Calculated properties

r2SCAN gives Y5Sc4Pt4 (space group I4/m, No. 87) a volume of 23.3 Å³ per atom.
r2SCAN+rVV10 gives paraelectric BaAl2O4 a volume of 14.7 Å³ per atom. Experiment gives it a volume of 14.82 Å³/atom (diffraction).
HSEsol predicts that MoPd3 (space group R-3m, No. 166) has a volume of 14.5 Å³ per atom.
r2SCAN gives BaAl2AuZn (space group I4mm, No. 107) a volume of 22.6 Å³ per atom.
r2SCAN predicts that Sr2Au5Ge3 (space group Ibam, No. 72) has a volume of 21.8 Å³ per atom.
rev-vdW-DF2 predicts that 1T-MoS2 has a volume of 17.6 Å³ per atom. As measured, MoS2 (R3m) has a volume of 17.61 Å³/atom (diffraction).
r2SCAN predicts that La6InSb (space group P4/mmm, No. 123) has a volume of 32.1 Å³ per atom.
PBEsol gives CdSnO3 (space group R-3c, No. 167) a volume of 12.4 Å³ per atom.
r2SCAN+U+rVV10 predicts that Bi2NiO5 (space group P21/c) has a volume of 12.9 Å³ per atom.
r2SCAN gives Zr2VAl3 (space group R-3m, No. 166) a volume of 17.9 Å³ per atom.
r2SCAN gives HgWO4 (space group I41/a, No. 88) a volume of 13.1 Å³ per atom. Experiment gives HgWO4 (C2/c) a volume of 13.47 Å³/atom (295 K, diffraction).
HSE06 predicts that Cd4SSe2Te (space group P-4m2, No. 115) (under uniaxial strain of -0.5% in the [001] direction) has a volume of 29.5 Å³ per atom.
r2SCAN gives GdZnTl (space group P63/mmc, No. 194) a volume of 23.2 Å³ per atom.
EAM (force field) predicts that Zr4CoAg (space group P4/mmm, No. 123) has a volume of 19.9 Å³ per atom.
PET-MAD-S 1.6 (machine-learned potential) gives BeCu2Br4 (space group I-42m, No. 121) a volume of 23.8 Å³ per atom.
r2SCAN predicts that MgZnZr2Bi2 (space group Imma) has a volume of 23.7 Å³ per atom.
r2SCAN gives CaCu2Ge2 (space group I4/mmm, No. 139) a volume of 17.2 Å³ per atom.
r2SCAN predicts that Hg2B12H12 (space group P21/c, No. 14) has a volume of 10.7 Å³ per atom.
r2SCAN+rVV10 predicts that Ra2US4 (space group Pbam) has a volume of 31.1 Å³ per atom.
PBEsol gives Fe6SiSn2 (space group P-62m, No. 189) a volume of 13.4 Å³ per atom.
PBEsol gives WVC2 (space group R-3m, No. 166) a volume of 9.5 Å³ per atom.
BEEF-vdW predicts that InGaSTe (space group P-3m1, No. 164) has a volume of 30.9 Å³ per atom.
Stillinger-Weber (force field) gives ordered CdS0.8Te0.2 (space group R3m, No. 160) a volume of 26.5 Å³ per atom.
r2SCAN predicts that Ba2CoRhGa6 (space group R-3m, No. 166) has a volume of 21.1 Å³ per atom.
r2SCAN gives Ca2Pd6Bi (space group C2/m, No. 12) a volume of 19.7 Å³ per atom.
PBEsol gives Ru3Ir2Co5 (space group P3m1, No. 156) a volume of 12.2 Å³ per atom.
GFN1-xTB (tight binding) gives MgTi2O4 (space group Cmcm, No. 63) a volume of 8.8 Å³ per atom.
r2SCAN+rVV10 predicts that RbBaPuCl6 (space group P-31c, No. 163) has a volume of 35.6 Å³ per atom.
r2SCAN gives the random-alloy phase of YxSc1−xVO4 (x = 0.75) (space group I41/a, No. 88) a volume of 11.4 Å³ per atom.
PET-OMat-S (machine-learned potential) predicts that Pd4AuCuSn4 (space group Pm, No. 6) (under uniaxial strain of +1.2% in the [010] direction) has a volume of 19.6 Å³ per atom.
r2SCAN gives CaSiAs2S6 (space group P-1, No. 2) a volume of 26.1 Å³ per atom.
PET-OMat-S (machine-learned potential) gives MgPb3S4 (space group C2/m, No. 12) a volume of 24.8 Å³ per atom.